Calculated properties

| Formula | Space group | Method | Remark | Result | measured |
|---|---|---|---|---|---|
| rhombohedral Pt₄Ir | R3̄m, #166 | r2SCAN meta-GGA | - | density 21.43 g/cc; decomposition energy (negative if stable) 32 meV atom⁻¹; atomization energy per atom 5.94 eV atom⁻¹; total DOS at the Fermi energy 1.58 per eV per atom | - |
| Mn3ReN4 | I222 | r2SCAN meta-GGA | - | density 7.05 g/cc; decomposition energy (negative if stable) 25 meV atom⁻¹; atomization energy per atom 4.98 eV atom⁻¹; total DOS at the Fermi energy 0.10 per eV per atom | - |
| tetragonal Os₂YSi₂ | I4/mmm, #139 | GGA-PBEsol | - | density 10.64 g/cc; mean nearest-neighbour distance 2.535 Å; unit cell dimension a 4.119 Å; cell parameter along the c axis 9.666 Å; average of the 16 shortest interatomic distances from the Y site 3.167 Å | a = 4.135 Å (diffraction) |
| tetragonal Co₈Si | I4/mmm, #139 | r2SCAN meta-GGA | - | density 8.50 g/cc; atomization energy per atom 4.75 eV atom⁻¹; total DOS at the Fermi energy 0.61 per eV per atom | - |
| orthorhombic CuLiNaP | Pmn2₁, #31 | r2SCAN meta-GGA | - | density 2.66 g/cc; decomposition energy (negative if stable) 116 meV atom⁻¹; atomization energy per atom 2.93 eV atom⁻¹ | - |
| orthorhombic In₂CoTeO₈ | Cmmm, #65 | r2SCAN+U | - | density 6.43 g/cc | - |
| CaAgP | F-43m | r2SCAN meta-GGA | - | density 4.527 g/cc; mean nearest-neighbour distance 2.772 Å; unit cell dimension a 6.403 Å; average of the 4 shortest interatomic distances from the P site 2.772 Å | - |
| monoclinic EuSc₃B₄O₁₂ | C2/c, #15 | r2SCAN meta-GGA | elastically unstable | density 3.98 g/cc | - |
| orthorhombic AlGaO₃ | Pnma, #62 | r2SCAN+rVV10 | - | density 4.84 g/cc; atomization energy per atom 5.79 eV atom⁻¹ | - |
| monoclinic HgMg₂BiNa₇TeO₁₂ | C2, #5 | r2SCAN meta-GGA | - | density 5.39 g/cc; decomposition energy (negative if stable) 24 meV atom⁻¹; atomization energy per atom 3.82 eV atom⁻¹ | - |
| a-(Al₀.₆₉Y₀.₃₁)₂O₃ | - | r2SCAN+rVV10 | a learned potential made the glass | density 3.84 g/cc | - |
| monoclinic Sr₆Te₂SeI₆ | C2/m, #12 | HSE06+D3 | - | density 4.295 g/cc; mean nearest-neighbour distance 3.248 Å; unit cell dimension a 8.141 Å; b lattice parameter 14.10 Å; cell parameter along the c axis 11.26 Å; lattice angle β of the conventional cell 104.0 ° | - |
| orthorhombic TiCuSbS₄ | Pnma, #62 | r2SCAN+rVV10 | - | density 4.29 g/cc; decomposition energy (negative if stable) 19 meV atom⁻¹; atomization energy per atom 4.28 eV atom⁻¹ | - |
| monoclinic SnZrGe | C2/m, #12 | GGA-PBEsol | - | density 7.61 g/cc; total DOS at the Fermi energy 0.33 per eV per atom | - |
| La3As4 | P-1 | r2SCAN+rVV10 | - | density 5.93 g/cc; decomposition energy (negative if stable) 62 meV atom⁻¹; atomization energy per atom 5.09 eV atom⁻¹; total DOS at the Fermi energy 0.06 per eV per atom | - |
| Y3Te2S2 | C2/m | r2SCAN meta-GGA | - | density 4.96 g/cc; decomposition energy (negative if stable) 35 meV atom⁻¹; total DOS at the Fermi energy 0.26 per eV per atom | - |